Experimental results

| formula | cell volume, lab-measured |
|---|---|
| TlSe (tetragonal, I4/mcm, Z = 8, single crystal, X-ray diffraction) | 450.2 Å³, or 28.14 Å³ per atom |
| AmN (Fm-3m, Z = 4, X-ray powder diffraction) | 124.3 Å³, or 15.54 Å³ per atom |
| Sm3Fe5O12 (garnet, Ia-3d, 160 atoms per cell) | 1967 Å³, or 12.29 Å³ per atom |
| Ta5As4 (I4/m, 18 atoms per cell, single crystal, diffraction) | 329.2 Å³, or 18.29 Å³ per atom |